Simulation summary

crystal, symmetry, case, method, result, lab value
Pd4GaAl5, P-3m1, -, r²SCAN, calculated bandgap energy 0.00 eV, -
Na₂SiSe₃, "C2, #5", -, r²SCAN, formation energy from the elements -0.97 eV/atom, -
TaCo2Al, P4/mmm, -, DFT-LDA, density of states within about 0.2 eV of the Fermi energy 0.696 states/eV per atom; mean Fermi speed 3.794 10⁵ m/s, -
Ga₂ZnS₄ (001), "P2₁/m, #11", -, r2SCAN+rVV10, valence band maximum below the vacuum level 6.87 eV, -
half-Heusler MnLiAs, -, -, r²SCAN, magnetization M 0.00 μB/atom, -
B₂O₃, "P2₁/m, #11", -, "a learned potential, on a structure that the potential relaxed and DFT didn't", "volume of the MLFF-optimized structure without DFT optimization 12.91 Å³ per atom; ΔE_f with both energy and relaxation from an ML potential instead of DFT -2.645 eV/atom; energy relative to competing phases from a machine-learning potential, on a geometry optimized with the potential but not with DFT 42 meV atom⁻¹", "B2O3 (P3121): volume = 9.05 Å³/atom (diffraction); B2O3 (phase not stated): formation enthalpy = -1273 kJ/mol, or -2.639 eV/atom (298 K)"
face-centered cubic Ti, -, -, WC, volume 16.7 Å³ per atom, Ti (P63/mmc): volume = 17.66 Å³/atom (diffraction)
CdRhY₄, "F4̄3m, #216", -, r²SCAN, formation energy from the elements -0.50 eV/atom, -
B1 LiCl, -, at 5 GPa, PET-OMAD-S (machine-learned potential), Hill shear modulus 32.88 GPa; VRH Young's modulus 82.80 GPa; elastic stiffness c11 107.7 GPa; elastic stiffness c12 32.10 GPa; elastic stiffness c44 29.97 GPa; Poisson's ratio ν_H in the Hill approximation 0.259, "LiCl (B1, Fm-3m) at ambient pressure: C11 = 49.27 GPa (single crystal, 298 K, adiabatic); LiCl (NaCl structure, Fm-3m) at ambient pressure: Young's modulus = 47.97 GPa (polycrystal, 298 K, Voigt-Reuss-Hill average of single-crystal constants, from single-crystal elastic constants), Poisson's ratio = 0.248 (polycrystal, 298 K, Voigt-Reuss-Hill average of single-crystal constants, from single-crystal elastic constants); LiCl (NaCl type, Fm-3m) at ambient pressure: C44 = 24.89 GPa (single crystal, 299 K); LiCl (rock salt, Fm-3m) at ambient pressure: shear modulus = 19.26 GPa (295 K, Hill average of measured single-crystal constants, ultrasonic pulse); LiCl (rock-salt, Fm-3m) at ambient pressure: C12 = 22.8 GPa (single crystal, 298 K)"
Cd₂Ba, "Imma, #74", -, PBEsol with the coupling to phonons, γ 4.80 mJ/(mol K²), -
Ga₂Na₂S₃, "C2/m, #12", -, r²SCAN, calculated bandgap energy 2.41 eV, -
Li4Ni3FeO8, P-1, -, r2SCAN+U, ρ 4.69 g/cm³; energy above the convex hull of competing phases 21 meV atom⁻¹, -